According to DFT (PBEsol), Cd substituting for Mg in Ba2MgBiO6 in Fm-3m (1 in 4) (remark: doubtful: two programs disagree under PBEsol) has a ΔE_sub of 3.9 eV. According to r2SCAN+rVV10, Ce2CsTe6 in Amm2, #38 has a total spin magnetic moment with spin-orbit coupling of 0.87 μB per formula unit. According to r2SCAN+D3(BJ), C4H8I4Sn in P-42_1c, #114 ((110)-plane biaxial strain: +1.5%) has an average volume per atom of 19 A^3/atom. In experiments on unstrained C4H8I4Sn (P-421c), the volume is 19.25 Å³/atom (298 K, diffraction). At the r2SCAN+U shifted to the HSE06 gap level, Ca3Mg2FeC6O18 in P-1, #2 shows a refractive index n at 28° from [010] (λ = 589 nm) of 1.56, a refractive index n at 13° from [100] (λ = 589 nm) of 1.75 and an index of refraction at 589 nm for light polarized 30° from the c-axis of 1.76. According to r2SCAN+rVV10, NaKPo5 in Cm, #8 has an average volume per atom of 38 A^3/atom. At the r2SCAN shifted to the HSE06 gap level, KAg2ZrF8 in P-1 shows an index of refraction at 589 nm for light polarized 16° from the c-axis of 0.91, a refractive index n at 22° from [100] (λ = 589 nm) of 1.52 and a refractive index n at 30° from [010] (λ = 589 nm) of 1.64. According to DFT-LDA, ordered InP0.4Sb0.6 in I-4m2, #119 (remark: doubtful: it includes the strain energy of another functional's geometry) has an E_form of -0.1 eV per atom. According to r2SCAN+rVV10, LaRb5O4 in Pmmn, #59 has an average volume per atom of 26 A^3/atom.